Computed values

When Pu$_4$As$_3$P (Pm$\bar{3}$m) is calculated with TM, the magnetic moment per atom is 2.49 μB/atom.

We ran r²SCAN+rVV10 and r²SCAN on BiSrLi (Pnma) and found that its dimensionless Fröhlich coupling strength for electrons is 0.965, its polaron binding energy E$_{pol}$ (electron) is 18 meV, its effective mass of the electron polaron is 0.59 m₀, its hole Fröhlich parameter α$_h$ is 0.644, its E$_{bind}$ of the hole polaron is 12 meV and its m$_{pol}$ (holes) is 0.24 m₀.

We ran r²SCAN on Ir$_4$Sm$_3$Si$_4$ (Immm) (remark: 4f moments left out) and found that its magnetic moment per atom is 0.00 μB/atom.

When Fm$\bar{3}$m Cs$_2$ZrCl$_6$ (111) with a Fm$\bar{3}$m Al (111) overlayer is calculated with r²SCAN+rVV10 with HSE06 band edges (remark: this method failed a lab check: a barrier's change between two metals on one substrate), the electron injection barrier is 0.945 eV and the hole injection barrier is 3.98 eV.

When HfYLaO$_5$ (P2$_1$2$_1$2$_1$) (spin-unpolarized) is calculated with r²SCAN+rVV10, the cell volume per atom is 14.0 Å³/atom.

When La2(CN2)3 (C2/m) is calculated with GW (G₀W₀@r²SCAN), the computed bandgap energy is 4.57 eV.

When GdK$_3$Br$_6$ (C2) is calculated with r²SCAN+rVV10, the N$_V$ (300 K) is 3.1e+20 per cm³, the energy offset ΔE to the next same-spin valence band is 0.01 eV and the magnitude of the VBM offset between spin channels is 0.06 eV.

We ran r²SCAN+rVV10 on Ta$_2$Cs$_3$OCl$_{10}$ (I4/mmm) and found that its abs(C$_Q$) for O is 0.182 MHz and its O NQR frequency ν$_{NQR}$ (highest line) is 0.049 MHz.

We ran r²SCAN+U on PuCoNiO$_6$ (P$\bar{3}$1c) and found that its V$_{zz}$(Ni) is -0.195 ×10²¹ V/m², its Ni quadrupolar asymmetry parameter η$_Q$ is 0.00, its abs(C$_Q$) for Ni is 0.765 MHz, its Ni NQR frequency ν$_{NQR}$ (highest line) is 0.382 MHz, its V$_{zz}$(Co) is -2.84 ×10²¹ V/m² and its Co quadrupolar asymmetry parameter η$_Q$ is 0.00.

We ran GW (G₀W₀@r²SCAN) on matlockite-type BaBrF and found that its computed direct gap E$_g$^dir is 7.72 eV, its quasiparticle weight at the valence band maximum is 0.82, its Z(CBM) is 0.86, its computed band gap including spin-orbit coupling is 7.54 eV and its computed SOC-corrected minimum direct gap is 7.54 eV. In experiments on it, the optical gap is 7.6 eV (excitation spectrum threshold) and the band gap is 8.3 eV (excitation spectrum threshold).

We ran SevenNet-0 (machine-learned potential) on Ca2V2Ni11Pd (I4/mmm) and found that its cell volume per atom is 12.9 Å³/atom.

When WVB$_2$ (I4$_1$md) (along: 0 0 1) is calculated with r²SCAN, the c-axis ideal tensile strength σ$_{ideal}$ is 37.6 GPa.

We ran HSE06 on C$_6$H$_{14}$N$_4$O$_4$S (C2/c) and found that its computed bandgap energy is 6.43 eV.

We ran r²SCAN+D4+SOC on a (11$\bar{2}$0)-oriented Cd$_3$MgSTe$_3$ surface (P3m1) (6.7 Å thick film) (remark: doubtful: it includes the strain energy of another functional's geometry) and found that its surface energy σ is 0.34 J/m².

When MoNbTi$_2$N$_4$ (P$\bar{6}$m2) is calculated with HSE12+SOC, the DOS within ~0.2 eV of E$_F$ is 0.298 states/eV per atom.

When Al$_2$Pd$_2$La (P4/nmm) is calculated with r²SCAN (remark: elastically unstable), the elastic stiffness constant C$_{11}$ is 147 GPa, the elastic stiffness constant C$_{12}$ is 67.0 GPa, the elastic stiffness constant C$_{13}$ is 92.9 GPa, the elastic stiffness constant C$_{33}$ is 130 GPa, the elastic stiffness constant C$_{44}$ is 24.4 GPa and the elastic stiffness constant C$_{66}$ is -2.5 GPa.

We ran r²SCAN on Tb$_2$SrO$_4$ (Pnma) (T = 300 K) and found that its median mean free path Λ of thermal energy carriers is 24 nm, its median group speed of heat-conducting phonon modes is 2.6 km s⁻¹ and its κ-weighted median phonon relaxation time is 8.1 ps.

We ran r²SCAN on a random alloy of (Ga$_{0.875}$Sb$_{0.125}$)$_2$O$_3$ (C2/m) (remark: The cell didn't keep the structure that is given, since its atoms moved up to 1.1 Å from their sites, so its values are those of a distorted form) and found that its mixing energy per atom (ΔE$_{mix}$) is 65.7 meV atom⁻¹, its ΔH$_{mix}$/[x(1 − x)] is 1.501 eV per shared site, its density is 5.98 g cm⁻³ and its volume in excess of the Vegard's law prediction is 0.1 %.

We ran r²SCAN on CaSrGe$_2$O$_6$ (C2/c) and found that its energy above hull (E$_{hull}$) is 63 meV atom⁻¹, its E$_{coh}$ is 5.33 eV/atom and its density is 4.27 g cm⁻³.

We ran r²SCAN on CrAl4 (I4/m) and found that its intensity reflection coefficient at 450 nm is 63 %, its intensity reflection coefficient at 550 nm is 62 %, its intensity reflection coefficient at 633 nm is 64 % and its intensity reflection coefficient at 650 nm is 64 %.

When Cu$_3$Sc$_3$Sb$_4$ (I$\bar{4}$3d) is calculated with r²SCAN, the mean Bader basin volume V$_{Bader}$ of Sc is 12.2 Å^3, the mean Bader basin volume V$_{Bader}$ of Cu is 16.1 Å^3 and the mean Bader basin volume V$_{Bader}$ of Sb is 28.8 Å^3.

When C$_{17}$H$_{14}$ClN$_3$O$_4$S (P$\bar{1}$) is calculated with r²SCAN+rVV10, the C–Cl nearest-neighbor distance is 1.74 Å and the C–S nearest-neighbor distance is 1.74 Å.

When Ga$_3$AuY$_3$ (C2/m) is calculated with r²SCAN, the Ga 4p orbital occupancy per atom is 2.5 and the occupied Ga 4p band centre relative to E$_F$ is -2.14 eV.

When a (10$\bar{1}$0)-oriented Al$_5$CuY$_3$ surface (P$\bar{6}$2m) (6.0 Å thick film) is calculated with LDA, the DOS within ~0.2 eV of E$_F$ is 0.836 states/eV per atom.

When Ga$_3$AgLa$_3$Ge$_2$ (P$\bar{6}$2m) is calculated with r²SCAN, the computed bandgap energy is 0.00 eV.

When Mg30NiFeO32 (P4/mmm) is calculated with HSE06, the maximum absolute local magnetic moment on Fe (atomic-sphere integration) is 3.45 μB and the maximum absolute local magnetic moment on Ni (atomic-sphere integration) is 1.71 μB.

We ran BEEF-vdW on a Si atom occupying a Sn lattice site in SnMg$_2$GeN$_4$ (Pmn2$_1$) (1 of 4 replaced) (remark: doubtful: it includes the strain energy of another functional's geometry) and found that its substitutional energy is -2.55 eV.

When a Se atom occupying a P lattice site in W$_3$P (I$\bar{4}$2m) (12.5% Se-doped) is calculated with r²SCAN, the length of lattice vector a is 9.847 Å, the unit-cell parameter c is 4.842 Å, the avg. dopant–NN distance (8 neighbors) is 2.544 Å and the ΔV/V (per-atom volumes) is 0.887 %.

When Ba2Mg4InSi3 (P-4m2) is calculated with r²SCAN, the ε″ (interband, 3 eV) is 19 and the ε″ (interband, 5 eV) is 5.2.

We ran r²SCAN on a (210)-oriented half-Heusler CoNbSb surface and found that its E$_{vac}$ − E$_F$ is 4.13 eV.

We ran r²SCAN on EuNiAl9 (P63/mmc) and found that its magnetic moment per atom is 0.00 μB/atom.

When La$_6$SbS$_4$ (Cmcm) is calculated with r²SCAN+rVV10, the density of states at the Fermi energy including spin-orbit interaction is 0.68 per eV per atom.